crystal, symmetry, theory, remark, B/G ratio, longitudinal sound velocity v_L [km s⁻¹], transverse elastic wave velocity v_t [km s⁻¹], average acoustic velocity [km s⁻¹], Debye temperature θ_D [K], glass limit of κ_lat [W/mK], experiment
Hf2CoSi2, C2/m, r²SCAN, "metallic, and in good metals electrons carry most of the heat", 1.55, 5.63, 3.32, 3.68, 440, 1.1, -
cubic manganese gold antimonide MnAuSb, F-43m, r²SCAN, "metallic, and in good metals electrons carry most of the heat", 3.84, 3.54, 1.55, 1.76, 187, 0.47, -
tetragonal La2Pt4Zn3Al intermetallic, P-4m2, r²SCAN, "metallic, and in good metals electrons carry most of the heat", 4.53, 3.77, 1.56, 1.76, 196, 0.53, -
orthorhombic Mn2CoRu intermetallic, Imm2, r²SCAN, "metallic, and in good metals electrons carry most of the heat", 2.19, 5.40, 2.88, 3.22, 407, 1.1, -
Pd3PtIn4, R-3m, r²SCAN, "metallic, and in good metals electrons carry most of the heat", 4.30, 3.97, 1.67, 1.89, 217, 0.60, -
NiRh3Ge4, Pm, r²SCAN, "metallic, and in good metals electrons carry most of the heat", 2.19, 5.41, 2.88, 3.22, 391, 1.0, -
rhombohedral barium palladium aluminum arsenide Ba2Pd6AlAs, R-3m, r²SCAN, "metallic, and in good metals electrons carry most of the heat", 3.95, 3.87, 1.68, 1.90, 202, 0.51, -
Hf3VMn8, P3m1, r²SCAN, "metallic, and in good metals electrons carry most of the heat", 0.96, 4.78, 3.16, 3.46, 413, 1.0, -
orthorhombic silver indium tin selenide AgInSnSe4, Imma, r2SCAN+rVV10, -, 3.54, 3.77, 1.71, 1.92, 194, 0.46, -
Ba2Ca2BiPO, I4mm, r2SCAN+rVV10, -, 1.54, 4.12, 2.43, 2.69, 263, 0.54, -
CoRh2TeO8, Cmmm, r2SCAN+U, "metallic, and in good metals electrons carry most of the heat", 2.24, 6.87, 3.63, 4.06, 549, 1.6, -
La3AlS6, Cmc21, r2SCAN+rVV10, -, 2.57, 4.89, 2.47, 2.77, 279, 0.63, -
SrNi5P3, Cmcm, r²SCAN, "metallic, and in good metals electrons carry most of the heat", 2.02, 6.28, 3.43, 3.83, 480, 1.3, -
monoclinic strontium calcium telluride SrCa5Te6, C2/m, r2SCAN+rVV10, -, 1.54, 4.14, 2.44, 2.71, 252, 0.49, -
LiSmO2, P21/c, r²SCAN, -, 1.78, 5.64, 3.19, 3.55, 464, 1.3, -
orthorhombic NbSnBi intermetallic, Fddd, r²SCAN, "metallic, and in good metals electrons carry most of the heat", 1.57, 4.34, 2.55, 2.83, 294, 0.64, -
monoclinic lead zirconium titanium oxide Pb3ZrTi2O9, Cm, r²SCAN, -, 2.18, 4.23, 2.26, 2.52, 316, 0.86, -
tetragonal nickel ruthenium zinc nitride Ni2RuZnN, P4/mmm, r²SCAN, "metallic, and in good metals electrons carry most of the heat", 2.42, 6.36, 3.28, 3.67, 490, 1.4, -
IrSn4, P3121, r²SCAN, "metallic, and in good metals electrons carry most of the heat", 1.84, 4.05, 2.27, 2.53, 263, 0.59, "Debye temperature 255 K (single crystal, calorimetric, low-temperature specific heat)"
tetragonal barium cobalt zinc germanide BaCoZn2Ge, P4/mmm, r²SCAN, "metallic, and in good metals electrons carry most of the heat", 1.73, 4.29, 2.45, 2.73, 296, 0.68, -
triclinic C10H10CaO8S2, P-1, r2SCAN+rVV10, -, 3.85, 4.52, 1.98, 2.24, 302, 0.97, -
monoclinic Y2BC, C2/m, r2SCAN+rVV10, "metallic, and in good metals electrons carry most of the heat", 1.49, 5.32, 3.16, 3.50, 391, 0.91, -
rhombohedral La3Cu2Ga7 intermetallic, R-3m, r²SCAN, "metallic, and in good metals electrons carry most of the heat", 1.65, 4.48, 2.59, 2.88, 319, 0.74, -
rhombohedral titanium niobium sulfide Ti3NbS6, R-3, r²SCAN, "metallic, and in good metals electrons carry most of the heat", 1.48, 6.23, 3.71, 4.11, 466, 1.1, -